First-principles data

Formula; Space group; System; Theory; Remark; Result; experiment
monoclinic La3CoNi; C2/m, monoclinic; -; r2SCAN; -; "ρλ along the worst axis 29.2 ×10⁻¹⁶ Ω m²; spin polarisation of the current 9 %"; -
monoclinic BiOsSe; P21/c, monoclinic; -; r2SCAN; -; mean atomic volume 21 A^3/atom; -
orthorhombic As2O5(110)/orthorhombic P(010) stack; -; -; r2SCAN+rVV10; -; "work of interfacial separation 0.37 J/m^2; shortest distance across the interface 1.62 angstrom; dipole potential step across the interface 1.69 eV"; -
AgScSnS3; Pnma; 119Sn Mössbauer spectrum; r2SCAN; -; "Sn Mössbauer shift δ (w.r.t. CaSnO3 or SnO2) 3.64 mm/s; Mössbauer quadrupole splitting of tin 0.78 mm/s; principal EFG component Vzz at the Sn site -9.27 ×10²¹ V/m²; ηQ(Sn) 0.28"; -
cubic Mn3Fe8Si5; Pm-3m, cubic; (111) slab; r2SCAN; -; E_surf 2.2 J/m^2; -
tetragonal LaMg2Rh2; P4/mbm, tetragonal; -; r2SCAN; -; bulk modulus K 90 GPa; -
orthorhombic SrInAs; Pnma, orthorhombic; -; r2SCAN+rVV10; -; "vibrational free energy F_vib at T = 50 K 20 meV atom⁻¹; vibrational free energy F_vib at T = 100 K 14 meV atom⁻¹; vibrational free energy F_vib at T = 200 K -14 meV atom⁻¹; vibrational free energy F_vib at T = 298 K -53 meV atom⁻¹; vibrational free energy F_vib at T = 600 K -216 meV atom⁻¹; vibrational free energy F_vib at T = 1000 K -492 meV atom⁻¹"; -
Ta2CrB2; P4/mbm; -; PBEsol + SOC; -; energy of the highest-frequency phonon mode 86 meV; -
a-Se-S-P (27 at.% S and 11 at.% P, balance Se); -; -; r2SCAN+rVV10; a learned potential made the glass; "density 3.409 g cm⁻³; modulus of elasticity 11.3 GPa; ⟨CN⟩ 2.11; average bond length 2.257 angstrom; formation energy E_f 0.0503 eV atom⁻¹"; -
Bi8Te3; R-3m; -; r2SCAN+rVV10; -; "single-axis rms displacement u_rms (Bi, 298 K) 0.123 angstrom; single-axis rms displacement u_rms (Te, 298 K) 0.108 angstrom"; -
tetragonal MgNb2O6; P42/mnm, tetragonal; -; HSE06; -; calculated energy gap 3.6 eV; MgNb2O6 (Pbcn): optical gap 4.2 eV (single crystal, 15 K, optical absorption edge)
trigonal HfPd3Zn2; P-3m1, trigonal; -; r2SCAN; -; "imaginary part of the interband dielectric function at 0.5 eV 89; imaginary part of the interband dielectric function at 0.75 eV 49; imaginary part of the interband dielectric function at 1 eV 34; imaginary part of the interband dielectric function at 1.25 eV 20; imaginary part of the interband dielectric function at 1.5 eV 13; imaginary part of the interband dielectric function at 2 eV 10"; -
tetragonal AgZn; I41/amd, tetragonal; -; r2SCAN; -; "position of the reflectivity dip 440 nm; reflectance at the dip 65 %"; -
trigonal InGaVF6; P312, trigonal; -; r2SCAN+U; -; TCW -2.0 K; -
hexagonal Pm(0001)/cubic NiMnSb(111) stack; -; -; r2SCAN+rVV10; -; "work of interfacial separation 2.79 J/m^2; shortest distance across the interface 2.88 angstrom; contact potential -0.425 eV"; -
Na2PdS2; Cmc21; -; r2SCAN; -; mean atomic volume 20 A^3/atom; -